DFT results

Task: estimate the r2SCAN result for LaRhSi (Pnma, #62).
Answer: E_above_hull 77 meV/atom, cohesive energy 5.66 eV atom⁻¹, total DOS at the Fermi energy 0.22 per eV per atom, unrenormalised electronic heat capacity coefficient 1.59 mJ/(mol K²) and crystal density 7.65 g/cm^3

Task: estimate the r2SCAN result for Y3Rh2Ir (P-3m1).
Answer: E_above_hull 0.0 meV/atom, cohesive energy 5.95 eV atom⁻¹, total DOS at the Fermi energy 0.42 per eV per atom, unrenormalised electronic heat capacity coefficient 5.94 mJ/(mol K²), crystal density 9.24 g/cm^3 and formation energy E_f calculated with spin–orbit coupling (SOC) -0.875 eV atom⁻¹

In experiments on FeSi (P213), the standard entropy is 11 cal/(mol K) (298 K).
Q: What does r2SCAN give for FeSi (Pm-3m, #221)?
A: The phonon contribution to the entropy (T = 50 K) is 0.6 J/(mol K), the phonon contribution to the entropy (T = 100 K) is 5.0 J/(mol K), the phonon contribution to the entropy (T = 200 K) is 21.2 J/(mol K), the phonon contribution to the entropy (T = 298 K) is 36.2 J/(mol K), the phonon contribution to the entropy (T = 600 K) is 67.6 J/(mol K) and the phonon contribution to the entropy (T = 1000 K) is 92.2 J/(mol K).

Q: What does PET-OMat, harmonic, at constant volume, on a structure that the potential relaxed and DFT didn't give for SrMnGa2O6 (C2/c, #15)?
A: The harmonic phonon heat capacity at 298 K calculated with a machine-learned potential is 192 J/(mol K).

Task: estimate the r2SCAN result for Zr2Ni6Zn (C2/m, #12).
Answer: E_above_hull 30 meV/atom, cohesive energy 4.93 eV atom⁻¹, total DOS at the Fermi energy 0.61 per eV per atom, unrenormalised electronic heat capacity coefficient 12.96 mJ/(mol K²) and crystal density 8.53 g/cm^3

Q: What does r2SCAN give for Fe5NiRh2 (I4/mmm)?
A: The E_above_hull is 39 meV/atom, the cohesive energy is 4.99 eV atom⁻¹, the total DOS at the Fermi energy is 0.66 per eV per atom, the unrenormalised electronic heat capacity coefficient is 12.48 mJ/(mol K²) and the crystal density is 9.01 g/cm^3.

Task: estimate the r2SCAN result for BaSrGa2 (P4/mmm).
Answer: E_above_hull 113 meV/atom, cohesive energy 2.76 eV atom⁻¹, total DOS at the Fermi energy 0.54 per eV per atom, unrenormalised electronic heat capacity coefficient 5.08 mJ/(mol K²) and crystal density 4.79 g/cm^3

Task: estimate the harmonic phonons in HSE06 (as a correction to r2SCAN's) result for cubic HfV2O7 (Pa-3, #205) (element: V).
Answer: upper-to-lower edge frequency ratio of the lowest phonon band gap (HSE06, 1 if no gap) 1.11, ZPE (HSE06) 73.7 meV/atom, phonon entropy at 298 K calculated with the HSE06 hybrid functional 213 J/(mol K), CV (298 K, harmonic, HSE06) 183 J/(mol K), average vibrational frequency of V (HSE06) 448 cm^-1 and V mean force constant ⟨F⟩ from HSE06 841 N/m

Task: estimate the r2SCAN result for Mg8Pt2Ge (C2/m).
Answer: E_above_hull 53 meV/atom, cohesive energy 3.12 eV atom⁻¹, total DOS at the Fermi energy 0.30 per eV per atom, unrenormalised electronic heat capacity coefficient 7.8 mJ/(mol K²), crystal density 5.18 g/cm^3 and formation energy E_f calculated with spin–orbit coupling (SOC) -0.481 eV atom⁻¹

Task: estimate the PBEsol+DMFT result for Ta2WCo (Fm-3m, #225) (on the lattice of Ta2WRu).
Answer: electronic specific-heat coefficient γ 20.764 mJ/(mol K²)

Q: What does PBEsol+DMFT give for ScRh2Ag (P4/mmm, #123)?
A: The electronic specific-heat coefficient γ is 16.640 mJ/(mol K²).

Task: estimate the PBEsol+DMFT at 600 K with a fixed double counting result for Hf2ZrNi9 (R-3m) (double counting: fixed, bands: pbesol, kelvin: 600).
Answer: relative DMFT spectral weight of the magnetic ions at the poorer gap edge (taken as 0 for no gap or a gap set by a wide band) 0.00 % and electronic heat capacity coefficient by DMFT 12 mJ/(mol K²)

Task: estimate the r2SCAN result for Ti4FeNi (F-43m, #216).
Answer: E_above_hull 8 meV/atom, cohesive energy 4.88 eV atom⁻¹, total DOS at the Fermi energy 0.55 per eV per atom, unrenormalised electronic heat capacity coefficient 7.74 mJ/(mol K²) and crystal density 5.63 g/cm^3

Q: What does r2SCAN give for ScAgInSn (Pmmm)?
A: The E_above_hull is 17 meV/atom, the cohesive energy is 3.51 eV atom⁻¹, the total DOS at the Fermi energy is 0.32 per eV per atom, the unrenormalised electronic heat capacity coefficient is 3.04 mJ/(mol K²), the crystal density is 7.57 g/cm^3 and the formation energy E_f calculated with spin–orbit coupling (SOC) is -0.375 eV atom⁻¹.

Q: What does r2SCAN give for TaNb2Mn (P4/mmm, #123)?
A: The E_above_hull is 119 meV/atom, the cohesive energy is 5.96 eV atom⁻¹, the total DOS at the Fermi energy is 1.06 per eV per atom, the unrenormalised electronic heat capacity coefficient is 10.04 mJ/(mol K²), the crystal density is 10.42 g/cm^3 and the formation energy E_f calculated with spin–orbit coupling (SOC) is 0.051 eV atom⁻¹.

Task: estimate the r2SCAN result for Ca2RhZrO6 (P21/c).
Answer: phonon contribution to the entropy (T = 50 K) 8 J/(mol K), phonon contribution to the entropy (T = 100 K) 41 J/(mol K), phonon contribution to the entropy (T = 200 K) 124 J/(mol K), phonon contribution to the entropy (T = 298 K) 196 J/(mol K), phonon contribution to the entropy (T = 600 K) 350 J/(mol K) and phonon contribution to the entropy (T = 1000 K) 472 J/(mol K)

Q: What does r2SCAN+U give for Ni2ScTaO6 (R3, #146)?
A: The phonon contribution to the entropy (T = 50 K) is 8 J/(mol K), the phonon contribution to the entropy (T = 100 K) is 37 J/(mol K), the phonon contribution to the entropy (T = 200 K) is 114 J/(mol K), the phonon contribution to the entropy (T = 298 K) is 182 J/(mol K), the phonon contribution to the entropy (T = 600 K) is 333 J/(mol K) and the phonon contribution to the entropy (T = 1000 K) is 454 J/(mol K).

Q: What does r2SCAN give for Ti2MoNi (P4/mmm, #123)?
A: The E_above_hull is 21 meV/atom, the cohesive energy is 5.17 eV atom⁻¹, the total DOS at the Fermi energy is 0.65 per eV per atom, the unrenormalised electronic heat capacity coefficient is 6.12 mJ/(mol K²) and the crystal density is 7.19 g/cm^3.

Q: What does r2SCAN give for PrCuSb2 (P4/nmm) (remark: 4f levels left out)?
A: The E_above_hull is 0.0 meV/atom, the total DOS at the Fermi energy is 0.32 per eV per atom, the unrenormalised electronic heat capacity coefficient is 3.00 mJ/(mol K²), the crystal density is 7.60 g/cm^3 and the formation energy E_f calculated with spin–orbit coupling (SOC) is -0.775 eV atom⁻¹.

As measured, NbAs2 (C2/m) has a Sommerfeld coefficient of 0.45 mJ/(mol K²) (from the specific heat, on a single crystal).
Q: What does PBEsol+DMFT give for NbAs2 (P6422, #181)?
A: The electronic specific-heat coefficient γ is 4.179 mJ/(mol K²).

Q: What does r2SCAN give for Sc3AgC (Pm-3m)?
A: The E_above_hull is 19 meV/atom, the cohesive energy is 4.97 eV atom⁻¹, the total DOS at the Fermi energy is 0.60 per eV per atom, the unrenormalised electronic heat capacity coefficient is 7.00 mJ/(mol K²) and the crystal density is 4.60 g/cm^3.

Task: estimate the r2SCAN+rVV10 result for AlPoBr (P21/c).
Answer: heat capacity Cv at 50 K 36.6 J/(mol K), heat capacity Cv at 100 K 51.6 J/(mol K), heat capacity Cv at 200 K 65.4 J/(mol K), heat capacity Cv at 298 K 69.9 J/(mol K), heat capacity Cv at 600 K 73.5 J/(mol K) and heat capacity Cv at 1000 K 74.4 J/(mol K)

Q: What does PBEsol+DMFT give for 1T-MoTe2?
A: The electronic specific-heat coefficient γ is 3.231 mJ/(mol K²).

Q: What does PET-OMAD-S (machine-learned potential) give for TaNi3 (Fmmm, #69)?
A: The linear CTE α_avg (300 K) is 9.825 ×10⁻⁶ K⁻¹, the average Grüneisen parameter at 300 K is 2.041, the isobaric heat capacity Cp at T = 300 K is 94.60 J/(mol K) and the third-law entropy at 298.15 K is 118.00 J/(mol K).